formula	space group	case	method	remark	result	measured
rhombohedral bismuth cobalt aluminum oxide Bi2CoAlO6	R3	-	r2SCAN+U	-	modulus of the cobalt nuclear quadrupole coupling e²Qq/h 2.35 MHz; max. NQR freq. (Co) 0.503 MHz	-
tetragonal BiIn2Ni4SbTi4	I-4	(001) biaxial strain, ε = -1.5%	CHGNet 0.3.0 (machine-learned potential)	-	lowest Γ-point phonon frequency excluding acoustic modes (imaginary reported as negative) 48.42 cm-1	-
monoclinic cesium dihydrogen phosphate	P21/m	-	HSE06+D3	-	calculated minimum direct band gap 7.34 eV	-
orthorhombic potassium sodium rhenium hydride KNaReH9	Pnma	-	r2SCAN shifted to the HSE06 gap	-	refractive index extrapolated to infinite wavelength 1.76; electronic contribution to the dielectric constant 3.10; refractive index at a wavelength of 589 nm 1.79; long-wavelength Δn 0.012; birefringence value (Δn) at λ = 589 nm 0.012; Abbe number V_d 40	-
monoclinic bismuth copper rhodium oxide Bi2CuRhO6	P21/c	-	r2SCAN+U	-	calculated bandgap 0.00 eV	-
Ca3MnO4	Pmmm	-	r2SCAN+U	-	energy above the convex hull 21 meV/atom; theoretical density 3.81 g/cm^3	-
trigonal tantalum niobium vanadium carbide Ta6NbVC4	P3m1	neutral vacant C site (Va_C) (site 2 of 4), supercell size: 48 atoms	r²SCAN	doubtful: the moment doesn't fit the electron count, so bands are partly filled on this k-mesh	net magnetic moment of the simulation cell (spin only) 1.521 Bohr magnetons; maximum local spin moment 0.578 Bohr magnetons	-
R-phase NiTi	P-3	uniaxial strain ε = -0.5% along [0001]	r²SCAN	-	V/N 13.3 Å3/atom	unstrained NiTi (P-3): volume = 13.66 Å³/atom (diffraction)
triclinic yttrium nickel chromium oxide Y4NiCr3O12	P-1	-	r2SCAN+U	-	bulk modulus B_0 198 GPa	-
trigonal yttrium copper telluride YCuTe2	P3m1	-	r2SCAN+rVV10	-	V/N 27.7 Å3/atom	-
tetragonal La4PdCu intermetallic	P4/mcc	-	r²SCAN	-	Cu 3d orbital occupancy per atom 9.7; occupied Cu 3d band center relative to the Fermi level -3.13 eV	-
monoclinic Cl2F4Na2Tc	C2/m	-	r²SCAN	-	opposite-spin valence band edge below the VBM 0.86 eV; absolute difference between majority- and minority-spin CBM energies 0.58 eV	-